Simulation summary

We ran MACE-MPA-0 (machine-learned potential) on TiTaAl2 [P4/mmm, No. 123] and found that its V/N is 16.4 Å³/atom.
When HgAsS3 [P-1, No. 2] is calculated with r2SCAN, of the electrons alone, at long wavelengths, the Δn is 0.223 and the refractive index n is 2.830.
When Zr3NbC4 [Pm-3m, No. 221] is calculated with PBEsol, the V/N is 12.3 Å³/atom.
We ran r2SCAN on UAs2 (uranium diarsenide) [P4/nmm, No. 129] and found that its shear modulus of elasticity is 54 GPa.
We ran PBE on fluorite-type nickel disilicide (at a pressure of 8 GPa) and found that its lowest ω_opt(Γ) (< 0 if imaginary) is 331.3 cm^-1.
We ran r2SCAN on Rh3PbB [Pm-3m, No. 221] and found that its V/N is 14.4 Å³/atom.
When Pb2MgTeO6 [R-3] is calculated with HSE06, the calculated minimum vertical gap between the valence and conduction bands is 4.34 eV.
Experimentally, MnSe (Fm-3m) has a cohesive energy of 680 kJ/mol, or 3.52 eV per atom (heats of formation). Experimentally, MnSe (cubic, Fm-3m) has a density of 5.35 g/cm³. When MnSe [Pm-3n] is calculated with r2SCAN, the ρ is 5.06 g/cm³, the decomposition energy ΔEd (compound minus competing phases) is 286 meV per atom and the E_coh per atom is 3.53 eV/atom.
When Sc2OsAl [Fm-3m, No. 225] is calculated with PET-OMAD, the temperature derivative of pressure at constant volume and 300 K from a machine-learned interatomic potential is 3.43 MPa/K.
When Mn3Se2S4 [P3m1, No. 156] is calculated with r2SCAN+rVV10, the ρ is 4.34 g/cm³, the decomposition energy ΔEd (compound minus competing phases) is 7 meV per atom, the E_coh per atom is 3.88 eV/atom and the electronic density of states at the Fermi level N(EF) is 0.16 per eV per atom.
We ran HSE03 on TiGeO4 [Cmmm, No. 65] (in the unit cell of HfGeO4) and found that its calculated energy band gap is 2.27 eV.
We ran VASP (PBEsol with hybrid band edges) on Si:Al (N_Al = 10^19 cm⁻³, T_growth = 1000 °C) (remark: in holes, at the solubility limit) and found that its log10 of the doping limit in cm⁻³ is 19.16.
When Mn4AlB4 [Immm] is calculated with r2SCAN, the ρ is 5.85 g/cm³, the E_coh per atom is 4.98 eV/atom and the electronic density of states at the Fermi level N(EF) is 0.405 per eV per atom.
When β-cristobalite silicon dioxide [I-42d, No. 122] (+2% (001) biaxial strain, out-of-plane dimension fixed) is calculated with Vashishta (force field), the total energy per atom referenced to zero strain is 1.848 meV per atom and the half-trace of the in-plane stress tensor (compression negative) is 0.983 GPa.
When LiMgPO4 (lithium magnesium phosphate) [Pnma, No. 62] is calculated with r2SCAN, the ρ is 3.01 g/cm³, the decomposition energy ΔEd (compound minus competing phases) is -19 meV per atom and the E_coh per atom is 5.35 eV/atom.
We ran HSE06 on PbLuCuS3 [P21/m, No. 11] and found that its calculated energy band gap is 2.30 eV.
We ran LDA on a 2D sheet of 3R-molybdenum(IV) sulfide (5-layer) and found that its cleavage energy Ecl is 0.38 J m-2.
When BaSn3 [R-3m, No. 166] is calculated with r2SCAN, the ρ is 6.44 g/cm³, the decomposition energy ΔEd (compound minus competing phases) is 61 meV per atom, the E_coh per atom is 3.42 eV/atom and the electronic density of states at the Fermi level N(EF) is 0.45 per eV per atom.
We ran PBEsol on YScIn2N4 [I-4m2] and found that its B0 is 179 GPa.
We ran PBE+D3(BJ) on a 2D sheet of ordered In0.5Ga0.5Se0.5Te0.5 (bilayer, 0° twist, Se at the hollow site) and found that its bilayer binding energy is 0.297 J m-2.
In experiments on MgH2O2 (P-3m1) at ambient pressure, the volume is 8.15 Å³/atom (diffraction). We ran PBEsol+D3(BJ) on brucite (MgH2O2) (at a pressure of 6 GPa) and found that its V/N is 7.1 Å³/atom.
When TlYSe2 [I4/mcm] is calculated with PBEsol (remark: doubtful), the static dielectric constant κ is 34.3.
We ran r2SCAN on Sr(BF4)(HF2) [P2] and found that its calculated energy band gap is 8.33 eV.
When ZnF2 (P42/mnm) is measured, the band gap is 7.0 eV. We ran PBE0@PBE on rutile ZnF2 [P42/mnm] and found that its calculated lowest direct bandgap is 6.989 eV.